Formula & Symmetry & Case & expt. & Theory & Result \\
\hline
SrMnO3 & R-3c & spins alternating (0001) planes & SrMnO3 (4H hexagonal perovskite, P63/mmc): band gap = 2.5 eV (film, UV-Vis transmission) & LDA & calculated E$_g$ 0.31 eV \\
Hf$_4$Co$_2$In$_4$Sn & P2/m & - & - & r2SCAN & V$_{zz}$ at the Co nucleus 6.26 ×10²¹ V/m²; asymmetry parameter η of the Co EFG tensor 0.90; unsigned quadrupole coupling constant (QCC) of Co 63.5 MHz; position of the highest-frequency peak in the cobalt NQR spectrum 12.4 MHz; V$_{zz}$ at the Sn nucleus -18.7 ×10²¹ V/m²; asymmetry parameter η of the Sn EFG tensor 0.69 \\